Task: estimate the r2SCAN+rVV10 result for a film of AgScO2 (0001) on Si (100), lattice match 4.
Answer: minimum atom–atom distance between film and substrate 1.64 Å and interface dipole potential -1.55 eV

Q: What does r²SCAN give for BaRh6Sb4 (P-6m2) (remark: metallic, and in good metals electrons carry most of the heat)?
A: The bulk-to-shear modulus ratio is 2.78, the longitudinal wave speed cL is 4.70 km s⁻¹, the transverse speed of sound is 2.32 km s⁻¹, the Debye velocity is 2.60 km s⁻¹, the Debye temperature θD is 291 K and the minimum lattice contribution to the thermal conductivity is 0.73 W/mK.

Q: What does r²SCAN give for BaMo6Se8 (R-3)?
A: The 5d-projected local density of states at the Fermi level per eV per barium atom is 0.12, the 4d-projected local density of states at the Fermi level per eV per molybdenum atom is 0.85 and the 4p-projected local density of states at the Fermi level per eV per selenium atom is 0.32.

Task: estimate the r²SCAN result for Ag2CaPbCl6 (R3).
Answer: wavenumber of the lowest-lying optical phonon at the Brillouin zone centre (negative if imaginary) 41.37 cm⁻¹, average electronic part of the relative permittivity 3.555, static refractive index n(0) averaged over directions 1.885 and birefringence n∥ − n⊥ relative to the optic axis -0.020

Task: estimate the r²SCAN result for CsCuZrS3 (Cmcm).
Answer: electronic contribution to the dielectric constant from r2SCAN 7.00

Q: What does r2SCAN+rVV10 give for Y4BiAsTe2 (P2/m)?
A: The resistivity–mean free path product along the worst axis is 28.1 ×10⁻¹⁶ Ω m².

Task: estimate the r2SCAN+rVV10 result for SrCaRhZn (R3m).
Answer: density of states at the Fermi level 0.75 per eV per atom

Task: estimate the GGA-PBEsol result for U3ReO12 (Im-3m) (+1.5% biaxial strain in the (110) plane).
Answer: maximum spin magnetic moment on a single atom 0.151 μB, E(ε) − E(0) 5.029 meV atom⁻¹ and half-trace of the in-plane stress tensor (compression negative) 3.061 GPa

Task: estimate the r²SCAN result for NaLaGa4S8 (Fddd).
Answer: electron DOS mass mde 0.78 m_0, Nc at 300 K 1.7e+19 cm^-3, ΔE to next CB 0.43 eV, mh 1.5 m_0, mh* (DOS) 1.8 m_0 and Nv at 300 K 5.9e+19 cm^-3

Q: What does r²SCAN give for SrCu2GeS4 (C2)?
A: The rigidity modulus is 21.6 GPa, the Young's modulus E is 55.8 GPa, the lateral contraction ratio ν is 0.29, the density is 4.07 g/cm^3, the bulk modulus B is 41.5 GPa and the universal anisotropy index A^U is 1.2.
Experiment gives SrCu2GeS4 (trigonal) a density of 4.12 g/cm³ (calculated from X-ray cell).

Task: estimate the r²SCAN result for HfO2 (Pmn21) (at 300 K).
Answer: κL ∥ a (within one 100 nm grain) 8.4 W/mK, b-axis κph within one 100 nm crystallite 6.4 W/mK and lattice thermal conductivity κL of an individual 100 nm crystallite along the c axis 8.4 W/mK

Task: estimate the r²SCAN result for Ti3TeO8 (P1).
Answer: highest polar longitudinal optical phonon frequency 963 cm⁻¹

Task: estimate the r²SCAN result for TaNiRuPt (Pmmm).
Answer: V/N 14 Å³/atom

Q: What does HSE06 give for Ac2CdCl8 (C2/m)?
A: The calculated E_gap is 5.1 eV.

Q: What does r2SCAN+rVV10 give for Cu3Au(111) on BeAl2O4(100) (olivine structure) (remark: this method failed a lab check: a work of adhesion's change between two substrates)?
A: The ideal work of separation (W_sep) is 1.59 J m⁻², the work of adhesion (capped at twice the metal surface energy) is 1.59 J m⁻² and the Young contact angle θY is 91 degrees.

Task: estimate the MACE-MPA-0+D3(BJ) (machine-learned potential) result for ZrOHI (R-3m).
Answer: elastic modulus C44 2.60 GPa and Voigt-Reuss-Hill Poisson ratio ν_VRH 0.300

Q: What does SCAN give for hashemite (BaCrO4) (remark: from a calculation that gave no moduli)?
A: The elastic modulus C11 is 96.8 GPa, the elastic modulus C12 is 49.3 GPa, the elastic modulus C13 is 42.3 GPa, the elastic modulus C33 is 111 GPa, the elastic modulus C44 is 0.1 GPa and the elastic modulus C66 is 19.7 GPa.

Task: estimate the r2SCAN+rVV10 result for ZrP2Se6 (R3) (at a temperature of 600 K).
Answer: lattice thermal conductivity (κl) along [100] 1.4 W/mK, κL along b 1.4 W/mK and LTC along the c-axis 0.43 W/mK

Task: estimate the HSE06 with spin-orbit coupling result for NaCl-type CsF (at the r2SCAN geometry).
Answer: calculated E_gap 7.2 eV
Measurements on it find a band gap of 9.9 eV.

Q: What does r2SCAN+rVV10 give for C8H10ClN3O2 (P-1)?
A: The calculated smallest direct gap is 3.03 eV.

Q: What does r2SCAN+rVV10 give for a film of Co2MnAl (100) on WSe2 (0001) (remark: this method failed a lab check: work of separation)?
A: The separation work is 1.27 J m⁻².

Task: estimate the HSE06 + spin-orbit coupling result for holes in defect chalcopyrite ZnGa2Se4.
Answer: peak τ-scaled power factor σS²/τ at 300 K 8.4 ×10¹⁰ W/(m K² s), peak τ-scaled power factor σS²/τ at 600 K 29 ×10¹⁰ W/(m K² s) and peak τ-scaled power factor σS²/τ at 900 K 52 ×10¹⁰ W/(m K² s)

Q: What does GGA-PBEsol give for the (001) surface of Ti2GaAl4Ge (C2/m)?
A: The surface energy γ is 1.7 J m⁻².

Task: estimate the r2SCAN+rVV10 result for the (010) surface of C6H12Cl2GeSe2 (Cmc21) (ending in H over GeCSe2).
Answer: average surface stress (fxx + fyy)/2 (positive in tension) 0.0 N/m

Q: What does a hydrogen-like model (on r2SCAN's band mass) give for the F_i defect in ZnIn2SnSb4 (I-42m) (remark: a hydrogen-like estimate)?
A: The acceptor level position above Ev is 0.01 eV and the depth of the defect's deepest level from the nearer band edge is 0.01 eV.

Task: estimate the r²SCAN result for A15 Nb3Au (-3% (111) biaxial strain).
Answer: DOS near EF (about ±0.2 eV) 1.232 states/eV per atom, E(ε) − E(0) 20.28 meV atom⁻¹ and half-trace of the in-plane stress tensor (compression negative) -6.811 GPa

Task: estimate the r²SCAN result for ZrVRu (Imma).
Answer: mean net atomic charge of Zr from Bader analysis 1.40 e, mean net atomic charge of V from Bader analysis 0.37 e and mean net atomic charge of Ru from Bader analysis -1.77 e

Task: estimate the r²SCAN result for Cs4ZnCdSb2H2 (Pm) (-1% uniaxial deformation along [001]).
Answer: conduction-band effective mass 0.40 m_0

Q: What does PBEsol+D3 give for CsRbS (P4_2/mmc)?
A: The heat of formation is -1.3 eV per atom.

Q: What does r2SCAN+rVV10 give for Ag3VTe4 (P-43m)?
A: The heat of formation is -0.1 eV per atom.

Q: What does LDA give for LiLaYC3O9F (P3m1)?
A: The V/N is 11 Å³/atom.

Q: What does r2SCAN+U give for NiGe(BO3)2 (R-3)?
A: The one-dimensional rms displacement of Ni atoms at 298 K is 0.062 Å, the one-dimensional rms displacement of Ge atoms at 298 K is 0.052 Å, the one-dimensional rms displacement of B atoms at 298 K is 0.062 Å and the one-dimensional rms displacement of O atoms at 298 K is 0.065 Å.